r2SCAN+U shifted to the HSE06 gap run on monoclinic CrP4O12 (#4) finished: theoretical offset of the absorption onset above the band gap = 0.01 eV, threshold energy for direct absorption of 10 per micrometer = 1.73 eV, ideal solar conversion efficiency of a 0.5 micron thick PV cell without phonon-assisted absorption = 24.2 %
MACE-MPA-0 (machine-learned potential) run on hexagonal Lu2Mg2O5 (#194) finished: elastic modulus C44 = 50.02 GPa, Poisson's ratio (Hill) = 0.314, longitudinal sound velocity v_l (polycrystalline) = 5.458 km/s, speed of sound (shear waves, polycrystal) = 2.841 km/s, Debye temperature from elastic wave velocities = 395.9 K
r2SCAN+rVV10 run on tetragonal EuCs2Br2Cl2 (#139) finished: m_e* (DOS) = 0.52 m0, CB effective density of states at room temperature = 9.4e+18 cm^-3, energy difference from the first conduction band to the next with the same spin = 0.00 eV, energy of the opposite-spin conduction band minimum above the CBM = 0.06 eV, hole mass = 16 m0, hole density-of-states effective mass = 12 m0
DFT-HSE06 run on monoclinic Al2GaScO6 (#15) finished: theoretical energy band gap = 5.64 eV
revTPSS run on Cs2ZnGe3Te8 (P212121) finished: unit-cell parameter a = 8.212 Å, lattice parameter b = 13.373 Å, lattice parameter c = 18.870 Å [experiment: a = 8.134, b = 13.114, c = 18.826 Å (293 K, diffraction, on the paper's own axes)]
DFT-r2SCAN run on orthorhombic AcSbO2Se (#63) finished: average Ac Bader charge = 2.18 e, average Sb Bader charge = 1.83 e, average O Bader charge = -1.35 e, average Se Bader charge = -1.30 e
DFT-r2SCAN run on tetragonal AgPdLa4 (#124) (remark: metallic, and in good metals electrons carry most of the heat) finished: K/μ = 3.91, longitudinal sound velocity = 2.88 km/s, transverse speed of sound = 1.26 km/s, average sound velocity = 1.42 km/s, Debye temperature θ_D = 135 K, minimum lattice thermal conductivity = 0.31 W m-1 K-1
DFT-HSE06 run on rhombohedral Rh3RbCs2F12 (#166) finished: theoretical energy band gap = 3.24 eV
DFT-r2SCAN run on tetragonal Rh2NiTi (#123) finished: first-neighbor distance r(Ni–Rh) = 2.62 Å, first-neighbor distance r(Ti–Rh) = 2.62 Å
DFT-r2SCAN run on triclinic CuZn2As2O8 (#2), 600 K finished: κ_L along a = 3.7 W m-1 K-1, lattice thermal conductivity along the b axis = 3.0 W m-1 K-1, LTC along the c-axis = 2.3 W m-1 K-1
DFT-r2SCAN run on quaternary Heusler MnCoNiSn (F-43m), +0.5% biaxial strain in the (001) plane finished: mean atomic volume = 13.8 Å³ per atom
DFT-r2SCAN run on hexagonal AgZr6Te2 (#189) finished: elastic stiffness constant C11 = 189 GPa, elastic stiffness constant C12 = 90.5 GPa, elastic stiffness constant C13 = 82.6 GPa, elastic stiffness constant C33 = 160 GPa, elastic stiffness constant C44 = 57.0 GPa